First-principles data

rhombohedral NaN₃, under 3 GPa; PET-OMat-S (machine-learned potential); V/N: 13.7 Å³/atom
Rb2KMoO3F3 (space group R3); r2SCAN; V/N: 17.8 Å³/atom
MnPt2Be (space group P4/mmm); r2SCAN; V/N: 13.0 Å³/atom
Ba₅Sb₂O₂ (space group P4/mmm); r2SCAN; V/N: 33.7 Å³/atom
LiFeF₆ (space group R-3); r2SCAN+U; V/N: 11.3 Å³/atom
Cu, under 16 GPa; PBEsol; V/N: 10.5 Å³/atom [experiment: Cu (Fm-3m) at ambient pressure: volume 11.58 Å³/atom (diffraction)]
Sc₂Br₃Cl₃ (space group P31m); r2SCAN+D4; V/N: 28.6 Å³/atom
La2Ac2N2Te3 (space group C2/m); r2SCANh; V/N: 30.6 Å³/atom
double perovskite Ca₂CrMoO₆; r2SCAN; V/N: 11.2 Å³/atom
CaLu₃Pd₄ (space group Im-3m); r2SCAN; V/N: 20.2 Å³/atom
NaGaGeSe4 (space group I-4); HSEsol; V/N: 26.5 Å³/atom
LiTa(BO₃)₂ (space group R-3); r2SCAN; V/N: 9.8 Å³/atom
Pd(OH)2 (space group C2); r2SCAN; V/N: 9.0 Å³/atom
CuZn₂GaTe₄ (space group I-4); r2SCAN+rVV10; V/N: 27.5 Å³/atom
trigonal SrGe₂; PBE; V/N: 26.0 Å³/atom [experiment: volume 25.11 Å³/atom (diffraction)]
YPaPt₄ (space group Amm2); r2SCAN; V/N: 19.4 Å³/atom
NaLi₃I₄ (space group R-3m); r2SCAN+rVV10; V/N: 28.1 Å³/atom
AlBNP (space group P3m1), ε_[11-20] = +0.5%, uniaxial; LDA; V/N: 11.3 Å³/atom
elpasolite Cs₂AgBiBr₆; PET-OMAD-S (machine-learned potential); V/N: 35.0 Å³/atom
NbGeSb (space group P4/nmm); PET-OMat-S (machine-learned potential); V/N: 19.5 Å³/atom
KSnBr₃ (space group Cmcm); r2SCAN+rVV10; V/N: 32.9 Å³/atom
Li₄CdP₂ (space group R-3m); r2SCAN+rVV10; V/N: 18.9 Å³/atom
SnNbS₂ (space group P-6m2); r2SCAN; V/N: 21.1 Å³/atom [experiment: SnNbS2 (P63/mmc): volume 20.78 Å³/atom (diffraction)]
La₃YN (space group Pm-3m); MACE-MPA-0 (machine-learned potential); V/N: 28.6 Å³/atom
A15 V₃Pt (space group Pm-3n); BLYP; V/N: 14.5 Å³/atom [experiment: volume 13.89 Å³/atom (diffraction)]
Th₃C₄N₂ (space group C2/m); r2SCAN; V/N: 16.2 Å³/atom
Ra₂BaTeO₆ (space group C2/m); r2SCAN; V/N: 17.6 Å³/atom
Bi₃Ga₂Te₃Br₉ (space group Cm); r2SCAN+D4; V/N: 36.2 Å³/atom
CsRbHg₃In (space group R3m); r2SCAN; V/N: 34.0 Å³/atom
LaCu2 (space group P6/mmm); r2SCAN; V/N: 20.6 Å³/atom [experiment: volume 20.81 Å³/atom (diffraction)]
Rh₃Zn (space group Pm-3m); r2SCAN; V/N: 13.6 Å³/atom
ThGe₂ (space group Cmcm); r2SCAN; V/N: 23.6 Å³/atom